Calculated properties

r2SCAN+rVV10 run on Fd-3m LaRh2(100)/I4/mmm Sr2ZnN2(001) stack (remark: this method failed a lab check: work of separation) finished: work of separation = 2.00 J/m²
r2SCAN+SOC run on rhombohedral Ag3VSeS3 [R3m], p-type transport (remark: The undoped crystal's own electrons and holes change the coefficient by 10 μV/K or more up to 10¹⁸ per cm³ at 600 K and up to 10¹⁹ at 900 K, and the second set's often at heavier doping and lower temperature too. Those values hang on the gap, and on giving electrons and holes the same relaxation time. r2SCAN usually makes a gap too narrow. HSE06 gives these bands a gap of 1.67 eV) finished: Seebeck coefficient at 300 K (doping 1e+18 per cm³) = 562 μV/K, Seebeck coefficient at 300 K (doping 1e+19 per cm³) = 366 μV/K, Seebeck coefficient at 300 K (doping 1e+20 per cm³) = 189 μV/K, Seebeck coefficient at 300 K (doping 1e+21 per cm³) = 70 μV/K
r²SCAN run on tetragonal Zr5Cu4Zn [P4/mmm] finished: elastic constant (C11) = 157 GPa, elastic constant (C12) = 104 GPa, elastic constant (C13) = 102 GPa, elastic constant (C33) = 154 GPa, elastic constant (C44) = 48.5 GPa, elastic constant (C66) = 49.4 GPa
OFR2 run on tetragonal Bi2FeScO6 [P4/mmm] (remark: doubtful: it includes the strain energy of another functional's geometry) finished: energy of formation = -1.66 eV/atom
r²SCAN run on tetragonal Sc5Ni2Sn [I4/mcm] finished: plasma frequency = 2.05 eV, rms Fermi velocity = 1.79 ×10⁵ m/s, resistivity times mean free path = 22.7 ×10⁻¹⁶ Ω m², lowest plasma frequency = 1.86 eV, highest plasma frequency = 2.38 eV, resistivity times mean free path along best axis = 17.4 ×10⁻¹⁶ Ω m²
r²SCAN run on Cu2ZnSnS4 [P-42c] finished: nearest neighbours (Cu–S) = 2.29 Å, nearest neighbours (Zn–S) = 2.34 Å, nearest neighbours (Sn–S) = 2.44 Å
optPBE-vdW run on rhombohedral Zn2SbFe3O8 [R-3m] finished: volume = 11.7 Å³/atom
r²SCAN run on amorphous Hf2Si2O5N2, Mn on Si's site, mean over sites (remark: the same calculation in HSE06 failed its lab check in oxides; a learned potential made the glass) finished: transition level above valence band (+1/0) = 0.34 eV, transition level above valence band (0/-1) = 0.83 eV, transition level above valence band (-1/-2) = 1.93 eV
PET-OMat-S (machine-learned potential) run on triclinic ordered Ba2SiTe2.5S1.5 [P1] finished: volume = 36.5 Å³/atom
r2SCAN with HSE06 band edges run on orthorhombic YCoO3 (yttrium cobaltite) [Pnma], substitutional Zr impurity at the Y site (Zr_Y), chemical potentials set by the host's decomposition products finished: formation energy with Fermi level at valence band top (charge +1) = -1.34 eV
r²SCAN run on rhombohedral LiPtF6 [R-3] finished: elastic constant (C15) = 0.0 GPa
r²SCAN run on monoclinic MnAl(AsO4)2 [C2] finished: bulk modulus = 23 GPa, shear modulus = 24 GPa, Young's modulus = 53 GPa
r²SCAN run on orthorhombic KSr2NpO5 [Immm] finished: energy above hull = 50 meV/atom, cohesive energy = 5.54 eV/atom, density = 5.53 g/cm³, formation energy with spin-orbit coupling = -2.991 eV/atom
r²SCAN run on monoclinic CsNbO3 (cesium niobate) [P2_1/c] finished: bulk over shear modulus = 2.51, longitudinal sound speed = 3.74 km/s, transverse sound speed = 1.91 km/s, mean sound speed = 2.13 km/s, Debye temperature = 238 K, minimum lattice thermal conductivity = 0.59 W/(m K)
r²SCAN run on monoclinic Y2NiIr2 [C2/c] finished: unscreened plasma energy of free electrons = 2.70 eV, least unscreened plasma energy over polarisations = 2.50 eV, lowest plasmon = 13.09 eV, plasmonic quality −ε1/ε2 at 633 nm = 0.07, sunlight absorbed by an opaque piece = 42 %, daylight through a 10 nm film = 24 %
r2SCAN+rVV10 run on hexagonal BaPtBi [P-6m2] finished: states at the Fermi level = 0.76 per eV per atom
r²SCAN run on Fe3Sn2S2 [R-3m] finished: electrons per atom (filled shells, S 3p) = 4.6, band centre from the Fermi level (filled shells, S 3p) = -4.84 eV
r²SCAN run on tetragonal Mg3AsN [P4/mbm] finished: shear modulus = 78.1 GPa, Young's modulus = 184 GPa, Poisson ratio = 0.17, density = 3.61 g/cm³, hydrostatic bulk modulus = 94.0 GPa, universal anisotropy index = 0.08
r2SCAN+SOC run on alpha-cadmium chromate finished: valence spin splitting = 0.00 meV, valence spin splitting coefficient α = 0.00 eV Å, conduction spin splitting = 0.00 meV, conduction spin splitting coefficient α = 0.00 eV Å
HSE06 run on monoclinic LiTa3O8 [C2/c], Ta self-interstitial (Ta_i) (remark: further charges may be stable) finished: transition level above valence band (+2/+1) = 4.53 eV, transition level below conduction band (+2/+1) = 0.45 eV
r2SCAN+SOC run on trigonal CsCu3O2 [P-3m1] finished: undoped Seebeck coefficient (a, 900 K) = 6 μV/K, undoped Seebeck coefficient (c, 900 K) = -1111 μV/K
r2SCAN+rVV10 with HSE06 band edges run on Fm-3m NaF(100) on R-3c TeO3(01-12) finished: valence offset (film less substrate) = 1.86 eV, conduction offset (film less substrate) = 7.55 eV
r²SCAN run on orthorhombic Ca2Cu5Zn4 [Fmmm] (remark: metallic, and in good metals electrons carry most of the heat) finished: bulk over shear modulus = 2.52, longitudinal sound speed = 4.49 km/s, transverse sound speed = 2.29 km/s, mean sound speed = 2.56 km/s, Debye temperature = 299 K, minimum lattice thermal conductivity = 0.77 W/(m K)
HISS run on orthorhombic TiNbAl [Imm2] finished: density of states within about 0.2 eV of the Fermi level = 0.612 states/eV per atom, mean Fermi velocity = 4.015 10⁵ m/s
HSE06 run on hexagonal ordered Cs0.5K0.5LaO2 [P-6m2] finished: calculated smallest direct gap = 4.462 eV
PBEsol run on FeNi [Pm-3m] finished: volume = 11.2 Å³/atom; vs experiment: FeNi (P4/mmm): volume = 11.49 Å³/atom (diffraction)
r2SCAN+rVV10 run on tetragonal Ca2Bi [P4/nmm] finished: colour CIELAB (L*) = 65, colour CIELAB (a*) = 3, colour CIELAB (b*) = -8, colour CIELAB (C*) = 8
r²SCAN run on trigonal SrZn2F6 [P-31m], (10-11)-oriented surface finished: surface ionization energy = 7.86 eV
r²SCAN run on La2Ru [Pnma] finished: resistivity times mean free path along worst axis = 28.7 ×10⁻¹⁶ Ω m²
WC run on orthorhombic ordered Nb0.5Ta0.5WSi [Fmm2], with the lattice vectors of HfTaW2Si2 finished: density of states within about 0.2 eV of the Fermi level = 0.789 states/eV per atom
r2SCAN+U run on Ba2FeSbO6 [Fm-3m] finished: quadrupole coupling size (O) = 6.74 MHz, highest NQR line (O) = 2.02 MHz
r2SCAN+rVV10 run on orthorhombic FrNdCdSe3 [Cmcm] finished: energy of formation = -1.58 eV/atom